Calculated properties

Task: estimate the HSE result for ordered Cs₀.₄Na₀.₂Li₀.₄I (space group C2/m).
Answer: calculated least direct gap 4.99 eV, calculated band gap with spin-orbit coupling 4.68 eV and calculated least direct gap with spin-orbit coupling 4.68 eV

Q: What does HSE give for Ga2AsSe4 (space group P4/nnc)?
A: The calculated least direct gap is 2.26 eV and the calculated band gap with spin-orbit coupling is 2.12 eV.

Q: What does r²SCAN give for potassium samarium holmium oxide (K₃Sm₂HoO₆) (space group C2/m) (remark: 4f levels left out)?
A: The calculated least direct gap is 4.42 eV.

Task: estimate the HSE06+D3 result for Cs2Sn2Te5 (space group I-42m).
Answer: calculated least direct gap 1.52 eV, density 4.64 g/cm³ and energy above competing phases 121 meV/atom

Task: estimate the HSE result for lanthanum cadmium oxide (La₂CdO₄) (space group C2/m).
Answer: calculated least direct gap 3.74 eV and calculated band gap with spin-orbit coupling 3.74 eV

Q: What does HSE give for ordered CdTe₀.₈S₀.₂ (space group R3m)?
A: The calculated least direct gap is 1.13 eV, the calculated band gap with spin-orbit coupling is 0.83 eV and the calculated least direct gap with spin-orbit coupling is 0.83 eV.

Q: What does HSE give for SnClF (space group Pnma)?
A: The calculated least direct gap is 4.27 eV, the calculated band gap with spin-orbit coupling is 4.20 eV and the calculated least direct gap with spin-orbit coupling is 4.23 eV.

Q: What does HSE give for bismuth indium telluride (Bi₃InTe₆) (space group Cmc2₁)?
A: The calculated least direct gap is 0.89 eV, the calculated band gap with spin-orbit coupling is 0.25 eV and the calculated least direct gap with spin-orbit coupling is 0.38 eV.

Q: What does HSE give for ZnInGa2As3Te (space group Pc)?
A: The calculated least direct gap is 1.17 eV and the calculated band gap with spin-orbit coupling is 1.00 eV.

Q: What does r²SCAN give for calcium nickel oxide (CaNiO₃) (space group P6₃mc)?
A: The calculated least direct gap is 1.91 eV.

Q: What does r²SCAN+U give for FeV(PO₄)₂ (space group P1)?
A: The calculated least direct gap is 0.60 eV.

Task: estimate the HSE result for ordered Ba₀.₅Sr₀.₅V₂N₄ (space group P3̄1m).
Answer: calculated least direct gap 2.36 eV and calculated band gap with spin-orbit coupling 2.27 eV

Task: estimate the HSE result for sodium iron oxide (Na₄Fe₂O₅) (space group P2₁/c).
Answer: calculated least direct gap 3.97 eV

Q: What does HSE give for Janus SnSeS (space group P3m1)?
A: The calculated least direct gap is 2.19 eV, the calculated band gap with spin-orbit coupling is 1.48 eV and the calculated least direct gap with spin-orbit coupling is 2.06 eV.
In the lab, SnSeS (alloy, P-3m1) shows a band gap of 1.59 eV (nanostructure, diffuse reflectance).

Q: What does HSE give for LiBaIrF6 (space group P-31c)?
A: The calculated least direct gap is 4.72 eV.

Q: What does HSE give for ZnTeF₆ (space group R3̄)?
A: The calculated least direct gap is 5.38 eV, the calculated band gap with spin-orbit coupling is 4.76 eV and the calculated least direct gap with spin-orbit coupling is 5.26 eV.

Q: What does HSE give for Ti₃B₈O₆N₈ (space group P3̄)?
A: The calculated least direct gap is 2.17 eV.

Task: estimate the HSE result for rubidium silver gadolinium chloride (Rb₂AgGdCl₆) (space group Fm3̄m).
Answer: calculated least direct gap 5.29 eV

Q: What does r²SCAN give for yttrium aluminum nitride (YAl₃N₄) (space group P3m1)?
A: The calculated least direct gap is 3.15 eV.

Q: What does HSE give for thallium bismuth plutonium selenide (Tl₂BiPuSe₄) (space group P2/m)?
A: The calculated least direct gap is 1.21 eV.

Q: What does HSE give for francium americium fluoride (Fr₂AmF₈) (space group I4/mmm)?
A: The calculated least direct gap is 2.47 eV.

Task: estimate the HSE result for tetragonal scheelite BiVO4 (space group I41/a).
Answer: calculated least direct gap 3.33 eV and calculated band gap with spin-orbit coupling 3.06 eV

Q: What does r²SCAN give for BiZn₂O₂(PO₄) (space group Pnma)?
A: The calculated least direct gap is 3.55 eV and the calculated band gap with spin-orbit coupling is 3.08 eV.

Q: What does HSE give for K2Li2HfS4 (space group C2/m)?
A: The calculated least direct gap is 2.42 eV, the calculated band gap with spin-orbit coupling is 2.42 eV and the calculated least direct gap with spin-orbit coupling is 2.42 eV.